DFT results

[r2SCAN meta-GGA] NaCu4As2 (space group #166): hull distance = 2 meV per atom, cohesion energy = 3.39 eV atom⁻¹, density of states at the Fermi level = 0.28 per eV per atom, unrenormalised electronic heat capacity coefficient = 4.62 mJ/(mol K²), crystal density = 6.26 g/cc
[r²SCAN+rVV10] La2Ag5Cl12 (space group #2): hull distance = 49 meV per atom, cohesion energy = 3.65 eV atom⁻¹, density of states at the Fermi level = 0.24 per eV per atom, unrenormalised electronic heat capacity coefficient = 10.8 mJ/(mol K²), crystal density = 4.47 g/cc
[r²SCAN+rVV10] SrAg2SnSe2S2 (space group #5): isochoric molar heat capacity at 50 K = 92.8 J/(mol K), isochoric molar heat capacity at 100 K = 144.8 J/(mol K), isochoric molar heat capacity at 200 K = 180.0 J/(mol K), isochoric molar heat capacity at 298 K = 189.6 J/(mol K), isochoric molar heat capacity at 600 K = 196.8 J/(mol K), isochoric molar heat capacity at 1000 K = 198.4 J/(mol K)
[r²SCAN+rVV10] CeCmPo6 (space group #38): cohesion energy = 3.80 eV atom⁻¹, density of states at the Fermi level = 0.33 per eV per atom, unrenormalised electronic heat capacity coefficient = 0.94 ×10⁻⁴ k_B/K per atom, crystal density = 9.94 g/cc, net magnetisation = 0.00 μB per formula unit, spin-orbit-corrected formation energy per atom = -0.811 eV atom⁻¹
[r2SCAN meta-GGA] PtRhF6 (space group P-1): isochoric molar heat capacity at 50 K = 30.4 J/(mol K), isochoric molar heat capacity at 100 K = 75.2 J/(mol K), isochoric molar heat capacity at 200 K = 135.2 J/(mol K), isochoric molar heat capacity at 298 K = 163.2 J/(mol K), isochoric molar heat capacity at 600 K = 188.8 J/(mol K), isochoric molar heat capacity at 1000 K = 195.2 J/(mol K)
[r2SCAN meta-GGA] NbP (space group #109): hull distance = 0.0 meV per atom, cohesion energy = 6.02 eV atom⁻¹, density of states at the Fermi level = 0.05 per eV per atom, unrenormalised electronic heat capacity coefficient = 0.26 mJ/(mol K²), crystal density = 6.44 g/cc; vs expt.: Sommerfeld coefficient 0.15 mJ/(mol K²) (below 10 K, from the heat capacity, on a single crystal), density 6.504 g/cm³ (X-ray)
[r²SCAN+rVV10] Ba2HI2F (space group #115): S_vib(50 K) = 43.2 J/(mol K), S_vib(100 K) = 102.6 J/(mol K), S_vib(200 K) = 179.4 J/(mol K), S_vib(298 K) = 229.2 J/(mol K), S_vib(600 K) = 325.2 J/(mol K), S_vib(1000 K) = 399.6 J/(mol K)
[r2SCAN meta-GGA] AgS (space group #194): hull distance = 40 meV per atom, cohesion energy = 2.97 eV atom⁻¹, density of states at the Fermi level = 0.31 per eV per atom, unrenormalised electronic heat capacity coefficient = 1.44 mJ/(mol K²), crystal density = 5.25 g/cc
[PET-MAD, harmonic, at constant volume, on a structure that the potential relaxed and DFT didn't] Mg2WSe4 (space group #8): lattice specific heat Cv at 298 K (harmonic phonons, ML potential) = 163.8 J/(mol K)
[r2SCAN meta-GGA] ZrTeO5 (space group #15): S_vib(50 K) = 4.9 J/(mol K), S_vib(100 K) = 25.2 J/(mol K), S_vib(200 K) = 76.3 J/(mol K), S_vib(298 K) = 122.5 J/(mol K), S_vib(600 K) = 224.0 J/(mol K), S_vib(1000 K) = 308.0 J/(mol K)
[r²SCAN+U] ScGa2MoO6 (space group C2/c): isochoric molar heat capacity at 50 K = 20 J/(mol K), isochoric molar heat capacity at 100 K = 68 J/(mol K), isochoric molar heat capacity at 200 K = 143 J/(mol K), isochoric molar heat capacity at 298 K = 185 J/(mol K), isochoric molar heat capacity at 600 K = 229 J/(mol K), isochoric molar heat capacity at 1000 K = 242 J/(mol K)
[r2SCAN meta-GGA] Au2Al (space group #62): hull distance = 0.0 meV per atom, cohesion energy = 3.80 eV atom⁻¹, density of states at the Fermi level = 0.20 per eV per atom, unrenormalised electronic heat capacity coefficient = 1.38 mJ/(mol K²), crystal density = 14.14 g/cc, spin-orbit-corrected formation energy per atom = -0.339 eV atom⁻¹; vs expt.: Au2Al (phase not stated): formation enthalpy -25 kcal/mol (298 K)
[r2SCAN meta-GGA] Mo5FeRh6 (space group #71): hull distance = 49 meV per atom, cohesion energy = 5.61 eV atom⁻¹, density of states at the Fermi level = 0.59 per eV per atom, unrenormalised electronic heat capacity coefficient = 16.7 mJ/(mol K²), crystal density = 11.18 g/cc
[r2SCAN meta-GGA] CaEuAuN (space group #63): hull distance = 0.0 meV per atom, cohesion energy = 4.11 eV atom⁻¹, density of states at the Fermi level = 0.59 per eV per atom, unrenormalised electronic heat capacity coefficient = 5.56 mJ/(mol K²), crystal density = 8.22 g/cc, spin-orbit-corrected formation energy per atom = -0.988 eV atom⁻¹
[r2SCAN meta-GGA] La2Pd5Si3 (space group #36): hull distance = 90 meV per atom, cohesion energy = 5.08 eV atom⁻¹, density of states at the Fermi level = 0.58 per eV per atom, unrenormalised electronic heat capacity coefficient = 13.8 mJ/(mol K²), crystal density = 7.77 g/cc
[r2SCAN meta-GGA] simple cubic Sn: hull distance = 142 meV per atom, cohesion energy = 3.12 eV atom⁻¹, density of states at the Fermi level = 0.55 per eV per atom, unrenormalised electronic heat capacity coefficient = 1.29 mJ/(mol K²), crystal density = 6.91 g/cc, spin-orbit-corrected formation energy per atom = 0.140 eV atom⁻¹; vs expt.: Sn (I41/amd): Sommerfeld coefficient 1.78 mJ/(mol K²) (from the heat capacity); Sn (grey, Fd-3m): formation enthalpy -2.1 kJ/mol (relative to white Sn); Sn (tetragonal, I41/amd): cohesive energy 3.14 eV per atom; Sn (β (white), I41/amd): density 7290 kg/m³ (293 K)
[r2SCAN meta-GGA] Rh5Si3 (space group Pbam): hull distance = 42 meV per atom, cohesion energy = 5.93 eV atom⁻¹, density of states at the Fermi level = 0.51 per eV per atom, unrenormalised electronic heat capacity coefficient = 9.60 mJ/(mol K²), crystal density = 9.41 g/cc; vs expt.: density 9.47 g/cm³ (Rh5Ge3 type)
[PBEsol+DMFT at 600 K with a fixed double counting] LiCr4AlC2 (space group #51), double counting: fixed, bands: pbesol, kelvin: 600: proportion of states on the magnetic ions at the poorer edge of the DMFT band gap, defined as 0 if the gap is absent or set by a broad band = 0.00 %, electronic heat capacity coefficient by DMFT = 33.6 mJ/(mol K²)
[r2SCAN meta-GGA] CmCu2P2 (space group #164): hull distance = 0.0 meV per atom, cohesion energy = 4.44 eV atom⁻¹, density of states at the Fermi level = 0.48 per eV per atom, unrenormalised electronic heat capacity coefficient = 1.35 ×10⁻⁴ k_B/K per atom, crystal density = 8.43 g/cc, net magnetisation = 6.61 μB per formula unit
[r2SCAN meta-GGA] LaAgGa2 (space group Cmcm): hull distance = 75 meV per atom, cohesion energy = 3.66 eV atom⁻¹, density of states at the Fermi level = 0.45 per eV per atom, unrenormalised electronic heat capacity coefficient = 4.28 mJ/(mol K²), crystal density = 7.49 g/cc
[r²SCAN+rVV10] amorphous Si0.22C0.54N0.14O0.1 (2.592 g/cc) (remark: a learned potential made the glass): vibrational entropy S_vib at 300 K = 1.042 k_B per atom, zero-point energy = 131 meV per atom
[PBEsol+DMFT] MoZnAl2 (space group #119): Sommerfeld coefficient = 0.796 mJ/(mol K²)
[r2SCAN meta-GGA] Sc2MgNb (space group #123): hull distance = 78 meV per atom, cohesion energy = 3.99 eV atom⁻¹, density of states at the Fermi level = 1.08 per eV per atom, unrenormalised electronic heat capacity coefficient = 10.20 mJ/(mol K²), crystal density = 3.91 g/cc
[r2SCAN meta-GGA] WFeB (space group #62): S_vib(50 K) = 3.0 J/(mol K), S_vib(100 K) = 15.3 J/(mol K), S_vib(200 K) = 42.0 J/(mol K), S_vib(298 K) = 63.9 J/(mol K), S_vib(600 K) = 110.1 J/(mol K), S_vib(1000 K) = 147.0 J/(mol K)